| formula | space group | system | theory | remark | highest phonon wavenumber at q = 0 (without LO–TO splitting) [1/cm] | experiment |
|---|---|---|---|---|---|---|
| tetragonal CO2 | P4_2/mnm | at a pressure of 4 GPa | PBEsol+D3(BJ) | without LO-TO splitting | 2348 | CO2 (alpha-CO2 (cubic), Pa-3): highest zone-centre phonon 2344 cm⁻¹ (film, 65 K, infrared transmission spectroscopy) |
| Li2SnI6 | R-3 | - | rVV10 | without LO-TO splitting | 225 | - |
| orthorhombic In5AlN6 | Cmmm | - | HSE06 | without LO-TO splitting | 616 | - |
| FeSi-type PdAl | - | - | HSE06 | without LO-TO splitting | 337 | - |
| AcLuS3 | Cmcm | - | MACE-MPA-0 (machine-learned potential) | without LO-TO splitting | 345 | - |
| Ba3Al2MoO9 | P-3m1 | at 4 GPa | PBEsol | without LO-TO splitting | 760 | - |
| tetragonal PtIn4 | P4/nbm | - | PBEsol | without LO-TO splitting | 150 | - |
| monoclinic Co2Al9 | P2_1/c | - | r2SCAN | without LO-TO splitting | 456 | - |
| cubic TiRuFeGe | F-43m | +3% [001] uniaxial strain, lateral dimensions fixed | HSE06 | without LO-TO splitting | 279 | - |
| La3(BO3)S3 | P-1 | - | r2SCAN | without LO-TO splitting | 1274 | - |
| NaCl-type BaSe | - | - | r2SCAN+rVV10 | without LO-TO splitting | 111 | highest zone-centre phonon 100 cm⁻¹ (infrared reflection TO mode) |
| alpha-MoB | - | - | HSE12 | without LO-TO splitting | 692 | - |